1. rock salt barium sulphide (#225), +1.5% biaxial strain in the (111) plane, other dimensions held: RPBE harmonic mean of the directional hole effective masses 0.636 mₑ
2. Cs2SiCl5F (#107): HSE06@PBE calculated electronic band gap 5.17 eV
3. Ti2DyNaO6 (#26): r²SCAN (remark: without LO-TO splitting) highest phonon wavenumber at q = 0 (without LO–TO splitting) 820 cm⁻¹
4. MnCuBr4 (#10): r2SCAN+U+rVV10 density ρ 4.77 g/cm^3, ΔE vs. competing phases 55 meV/atom, electronic density of states at the Fermi level N(EF) 0.33 per eV per atom
5. β-RuTa: DFT-LDA mean atomic volume 15.1 A^3/atom; vs experiment: volume = 16.19 Å³/atom (diffraction)
6. BiSb3Te6 (Pm), sheet, 2 layers: PBE+D3(BJ) cleavage energy Ecl 0.46 J m⁻²
7. Cu2Tl2Se3 (#139): GGA-PBEsol electron-phonon-coupling-weighted log-average phonon energy 7.6 meV, London magnetic penetration depth of the defect-free crystal 68 nm, intrinsic coherence length ξ0 361 nm, Fermi-surface variation of the superconducting energy gap Δ 77 %, λ⟨ω²⟩ 70 meV²
8. UOBr (P4/nmm): r2SCAN+rVV10 magnetization M 0.00 μB per atom
9. Cu4CaAs2 (#166): r2SCAN+rVV10 magnetization M 0.00 μB per atom
10. AlGaO3 (#148): a calculation of effective masses (r2SCAN on HSE06's structure, without spin-orbit coupling) average hole effective mass 2.23 mₑ, m*_DOS,e 0.35 mₑ, lightest principal electron mass 0.35 mₑ, electron effective mass in the heaviest direction 0.36 mₑ, energy of the next band above the CBM at the same k-point, relative to the CBM 2.89 eV, valence-band DOS effective mass 7.08 mₑ
11. VSrO2N (#99): HSE06, on the structure from r2SCAN, of the electrons alone, at long wavelengths n (HSE06) 2.275, HSE06-calculated refractive-index anisotropy Δn 0.124
12. AlGa2P2Sb (#119): GGA-PBEsol density ρ 4.252 g/cm^3, average nearest-neighbor distance 2.427 Å, a 4.020 Å, unit-cell parameter c 16.92 Å, avg. NN distance at the Sb site (4 neighbors) 2.582 Å
13. zinc-blende AlP (F-43m), -0.8% biaxial strain in the (110) plane: PET-OMAD-S (machine-learned potential) (remark: without LO-TO splitting) highest phonon wavenumber at q = 0 (without LO–TO splitting) 439 cm⁻¹; vs experiment: unstrained AlP (F-43m): zone-centre TO phonon = 54.6 meV, or 440 cm⁻¹ (300 K)
14. HfTa3C4 (#123): PET-OMat-S (machine-learned potential) wavenumber of the lowest-lying optical phonon at the Brillouin zone centre (negative if imaginary) 109.5 cm⁻¹
15. RhTeCl (#12): r2SCAN+rVV10 E_exf 19.0 meV/Å^2
16. AgCsPO4 (#67): HSE formation energy from the elements -1.66 eV atom⁻¹
17. AuCo6Fe4Zr (#123): GGA-PBE maximum local magnetic moment 2.86 Bohr magnetons, magnetisation μ0M 1.48 T, magnitude of the spin polarization at the Fermi level 19 %, energy gain of the FM state over the most stable alternative spin configuration 115 meV per magnetic atom
18. aluminum nitride, at 5 GPa: PET-OMAD-S (machine-learned potential) (remark: without LO-TO splitting) highest phonon wavenumber at q = 0 (without LO–TO splitting) 733 cm⁻¹; vs experiment: AlN (F-43m): highest zone-centre phonon = 646 cm⁻¹ (film, infrared spectroscopic ellipsometry)
19. Na2TaNbO6 (R3): GGA-PBE mean atomic volume 12.3 A^3/atom
20. VTaC2 (#187): r²SCAN bulk resistivity × MFP, basal plane 11.31 10⁻¹⁶ Ω m², product of resistivity and electron mean free path along the c direction 5.794 10⁻¹⁶ Ω m²
21. Ba2YTaO6 (Fm-3m): r²SCAN magnetization M 0.00 μB per atom
22. Ta5B12 (P6/mmm): GGA-PBE magnetization M 0.00 μB per atom
23. TaK2SbO6 (#123), N_O (next to 2 Ta), 3.33% N: optB88-vdW calculated E_gap (HOMO-LUMO) 0.000 eV
24. Ge2SiH (R-3m): r²SCAN r2SCAN electronic dielectric constant 9.82
25. Sn2ThO6 (#162): r2SCANh magnetization M 0.00 μB per atom
26. ordered Zr0.5Ti0.5O2 (#13): HSE calculated smallest direct gap 4.50 eV, density ρ 4.41 g/cm^3, ΔE vs. competing phases 36 meV/atom; vs experiment: Zr0.5Ti0.5O2 (alloy, Pbcn): band gap = 3.65 eV (diffuse reflectance at room temperature); Zr0.5Ti0.5O2 (orthorhombic, Pbcn): density = 5.15 g/cm³ (theoretical density from unit cell)
27. CuAu-ordered Ga0.5Al0.5N, +2.4% biaxial strain in the (001) plane, other dimensions held: LAK harmonic mean of the directional hole effective masses 0.555 mₑ, energy relative to the unstrained structure 14.95 meV/atom, mean in-plane stress (negative in compression) 9.685 GPa
28. NiNa2IO6 (#1), double counting: following, kelvin: 600: PBEsol+DMFT at 600 K magnetic-ion contribution to the states at the poorer edge of that gap 46 %
29. CoVB2 (#38), no spin: r²SCAN shear modulus 177 GPa, Young's modulus of elasticity 442 GPa
30. AcTlSe2 (#38): HSEsol calculated electronic band gap 0.57 eV
31. Sn4TlCs3 (#63): GGA-PBE calculated smallest direct gap 0.66 eV
32. ZrCu2GeS4 (#8): r²SCAN mean atomic volume 18.6 A^3/atom